According to HSE06 hybrid DFT, Rh3La2Ge (space group R-3m) (remark: without LO-TO splitting) has a highest optical phonon frequency at Γ of 250 1/cm.
According to rVV10, C2N2Se3 (space group Pnma) (remark: without LO-TO splitting) has a highest optical phonon frequency at Γ of 2098 1/cm. As measured, C2N2Se3 (Pnma) has a highest zone-centre phonon of 2130 cm⁻¹ (powder, ATR FT-IR).
At the r2SCAN meta-GGA level, ZnRhV (space group P4/nmm) (biaxial ε∥ = -2%, (001) plane) (remark: without LO-TO splitting) shows a highest optical phonon frequency at Γ of 352 1/cm.
According to HSE06 hybrid DFT, ordered Zr0.75Ti0.25NbO3N (space group P1) (remark: without LO-TO splitting) has a highest optical phonon frequency at Γ of 828 1/cm.
According to PET-OMAD-S (machine-learned potential), Al2BaS2Se2 (space group Cccm) (remark: without LO-TO splitting) has a highest optical phonon frequency at Γ of 467 1/cm.
At the DFT (PBEsol) level, ReRb2CsO4 (space group I-4) (remark: without LO-TO splitting) shows a highest optical phonon frequency at Γ of 847 1/cm.
According to PET-OMat-S (machine-learned potential), ZnLaPO (space group R-3m) (remark: without LO-TO splitting) has a highest optical phonon frequency at Γ of 399 1/cm.
According to MACE-MPA-0 (machine-learned potential), BiIn2Ni6Sb (space group P-6m2) (remark: without LO-TO splitting) has a highest optical phonon frequency at Γ of 244 1/cm.
According to r2SCAN meta-GGA, TlLi4F7 (space group F-43m) (remark: without LO-TO splitting) has a highest optical phonon frequency at Γ of 594 1/cm.
At the PET-OMat-S (machine-learned potential) level, ZnCuIrMn (space group F-43m) (remark: not the ground state; without LO-TO splitting) shows a highest optical phonon frequency at Γ of 216 1/cm.
According to r2SCAN+rVV10, bromine monochloride (BrCl) (space group Cmcm) (remark: without LO-TO splitting) has a highest optical phonon frequency at Γ of 278 1/cm.
At the SG4 level, NiSrSeO6 (space group P312) (at p = 4 GPa) (remark: without LO-TO splitting) shows a highest optical phonon frequency at Γ of 717 1/cm.
At the r2SCAN+rVV10 level, MgMnTe2 (space group P-4m2) (remark: without LO-TO splitting) shows a highest optical phonon frequency at Γ of 266 1/cm.
According to PET-MAD-S 1.6 (machine-learned potential), Sc5Ga3N8 (space group R-3m) (remark: without LO-TO splitting) has a highest optical phonon frequency at Γ of 722 1/cm.
According to MACE-MPA-0 (machine-learned potential), CdCu2SiS3Se (space group Cm) (remark: without LO-TO splitting) has a highest optical phonon frequency at Γ of 449 1/cm.
At the DFT-LDA level, Mg2NiAu (space group Fm-3m) (remark: without LO-TO splitting) shows a highest optical phonon frequency at Γ of 304 1/cm.